compound & space group & case & theory & remark & average volume per atom [Å^3/atom] & experimental value \\
\hline
Ag₂Zn & C2/m & - & r²SCAN & - & 16 & - \\
Li₂HgGeS₂Te₂ & C2 & - & optB88-vdW & - & 26 & - \\
NaCu₂O₂ & Pnma & - & r²SCAN & - & 12 & - \\
NiAs-type IrSn & - & at 6 GPa & r²SCAN & - & 19 & IrSn (P63/mmc) at ambient pressure: volume 19.05 Å³/atom (diffraction) \\
Cs₂N₃Cl & P4/mbm & - & PBEsol+D3(BJ) & - & 24 & - \\
Gd2W3O12 & C2/c & - & r²SCAN & - & 14 & - \\
Ca3Cu3(PO4)4 & P21/c & - & r2SCAN+U & - & 12 & volume 12.26 Å³/atom (diffraction) \\
Ti3Pt & Pm-3n & +1% biaxial strain in the (111) plane & MEAM (force field) & - & 17 & unstrained Ti3Pt (Pm-3n): volume 15.91 Å³/atom (diffraction) \\
BaSn₂O₃ & C2/c & - & HSE & - & 21 & - \\
CmBrCl₂ & Pm & - & r2SCAN+rVV10 & - & 26 & - \\
MoCu2Ni & P4/mmm & - & r²SCAN & doubtful: a missing or small moment may come from starting with too little spin, or none & 13 & - \\
Ni₂Cu₈Zn & C2/m & - & r²SCAN & - & 11 & - \\
Cs₄LiSn₈TeI₂Cl₁₇ & P1 & - & HSEsol & - & 33 & - \\
delta-Pd2Al3 & P-3m1 & -1% biaxial strain in the (11-20) plane & PET-OMat-S (machine-learned potential) & - & 16 & - \\
C13H10BrN3O3 & P-1 & - & r2SCAN+rVV10 & - & 10 & - \\
La₅CoAu₂ & Pbam & - & r²SCAN & - & 29 & - \\